First-principles data

formula & space group & case & theory & volume [Å³ per atom] & experiment \\
\hline
SiC & P3m1, trigonal & -1.5% biaxial strain in the (0001) plane & PBE+D3(BJ) & 10.4 & unstrained SiC (R3m): volume 10.36 Å³/atom (diffraction) \\